Crystal  Space group  System  Functional  Remark  Result  experiment
AgMnO₂  C2/m, No. 12  biaxially strained by +2% in the (100) plane, cell otherwise fixed  optB86b-vdW+SOC  not the ground state  calculated band gap 0.00 eV  unstrained AgMnO2 (C2/m): band gap 1.43 eV (powder, indirect optical transition)
K2Li3F5  Amm2  -  r²SCAN  -  energy above the convex hull 58 meV per atom; E_coh 4.10 eV/atom; calculated density 2.47 g cm⁻³  -
Hf₂ZrIrAu₂Al₃(010)  Amm2, No. 38  thickness t = 17.5 Å  TM  -  density of states N(E) averaged over approximately E_F ± 0.2 eV 0.557 states/eV per atom  -
C12H8O2N4  C2/m  -  HSE  -  calculated band gap 2.00 eV  -